Calculated properties

According to LDA, Sr2H2BrCl (space group #99) has a V/N of 19 A^3/atom.

According to PET-OMat-S (machine-learned potential), TiNbMoAl5 (space group #123) has a formation energy of -0.2 eV atom⁻¹.

At the HSE06 level, Mg2NiH4 (space group #44) shows a calculated electronic band gap of 0.9 eV. As measured, Mg2NiH4 (low-temperature monoclinic, C2/c) has a band gap of 1.68 eV (powder, resistivity and reflection).

At the WC level, TaNbCN (space group Pmm2) shows a DOS within ~0.2 eV of EF of 0.540 states/eV per atom and a ⟨vF⟩ of 3.642 10⁵ m/s.

At the PBEsol, quasi-harmonic to first order level, ordered Ga0.125Al0.875 (space group #123) shows a mean linear thermal expansivity at 300 K calculated with the PBEsol functional of 22.6 ppm/K and an average Grüneisen parameter at 300 K (PBEsol) of 2.17.

According to HSEsol, BaGa2GeTe6 (space group #1) has a calculated electronic band gap of 1.5 eV.

At the MACE-MPA-0 (machine-learned potential) level, YFe2B2 (space group #139) (-4.5% biaxial strain in the (100) plane) shows a strain energy Es of 48.16 meV per atom and an average in-plane stress (σxx + σyy)/2 (tensile > 0) of -13.30 GPa.

According to r2SCAN+rVV10, Cs2PtCl3F3 (space group #160) has a highest zone-centre vibrational wavenumber excluding the longitudinal-optical (LO) shift of 533 cm-1, a frequency of the most intense IR-active mode of 525 cm-1, a relative contribution of the strongest band to the total infrared intensity of 42 %, a maximum IR mode intensity of 337 km/mol per formula unit and a summed intensity of all IR-active modes per unit volume of 3.48 km/mol per Å³.

According to r2SCAN, SrSn3 (space group #221) has a calculated electronic band gap of 0.0 eV.

At the PET-OMAD-S (machine-learned potential) level, SrAg2Ge2 (space group #139) (remark: without LO-TO splitting) shows a highest optical phonon frequency at Γ of 228 cm-1.

According to SCAN, the (001) surface of MgO (space group Fm-3m) (10.6 Å film) has a calculated smallest direct gap of 4.276 eV. As measured, bulk MgO (rock salt, Fm-3m) has a band gap of 7.83 eV.

According to r2SCAN, Yb2Tl (space group #194) (remark: the magnetic order is undecided) has a maximum local magnetic moment of 0.12 μB, a μ0M of 0.04 T, an absolute DOS spin polarization at EF of 18 % and an energy advantage of parallel spin alignment over the best alternative arrangement of 0.2 meV per magnetic atom.

According to revPBE, Pb2SnRuO6 (space group #123) (at 12 GPa) has a net magnetization of 0.1 μB/atom.

At the HSE06 level, CsNbF6 (space group #148) shows a calculated Eg (direct) of 7.71 eV.

According to PBEsol, β′-CuZn (+1% biaxial strain in the (111) plane) has a ρλ figure of merit for basal-plane transport of 7.065 10⁻¹⁶ Ω m², a c-axis resistivity–mean free path product of 7.032 10⁻¹⁶ Ω m², a strain energy Es of 1.930 meV per atom and an average in-plane stress (σxx + σyy)/2 (tensile > 0) of 2.659 GPa.

According to r2SCAN+rVV10, beta-Hg(IO3)2 has a min. optical phonon freq. (Γ point) of 12 cm-1 and a highest phonon frequency at Γ with the non-analytical term correction of 819 cm-1.

According to r2SCAN+rVV10, alpha-SnSe (space group #62) has a net magnetization of 0.0 μB/atom.

According to PET-MAD-S 1.6 (machine-learned potential), TiWCuAl (space group #216) has a V/N of 15 A^3/atom.

According to r2SCAN, Na2MnP2 (space group #72) has a net magnetization of 0.0 μB/atom.

At the GW (G0W0 from PBE) level, alpha-B (space group #166) shows a calculated electronic band gap of 1.9 eV. In the lab, B (phase not stated) shows a band gap of 1.55 eV (298 K).

According to r2SCAN, Pb2MgWO6 (space group #225) has a calculated electronic band gap of 2.8 eV.

According to a learned potential, quasi-harmonic to first order, on a structure that the potential relaxed and DFT didn't, LaLuCo4 (space group #216) has an orientationally averaged coefficient of linear thermal expansion α at 300 K from a machine-learned interatomic potential of 14.2 ppm/K, a mean linear thermal expansion coefficient from 300 to 1000 K predicted by a machine-learning potential of 14.6 ppm/K, a thermodynamic Grüneisen parameter at 300 K computed with a machine-learned interatomic potential of 1.65, a (∂P/∂T)_V at 300 K from a machine-learned interatomic potential of 4.16 MPa/K, an αa(300 K) from a machine-learned interatomic potential of 14.2 ppm/K and a linear thermal expansivity parallel to b at T = 300 K (machine-learned force field) of 14.2 ppm/K.

According to PBE, ordered Mg0.5Zn0.5O (space group #166) (+1.2% uniaxial strain along [0001]) has a calculated electronic band gap of 2.3 eV. In the lab, Mg0.5Zn0.5O (alloy) shows a band gap of 4.5 eV (film).

According to rev-vdW-DF2, Sr2AuN (space group #63) has a formation energy of -0.8 eV atom⁻¹.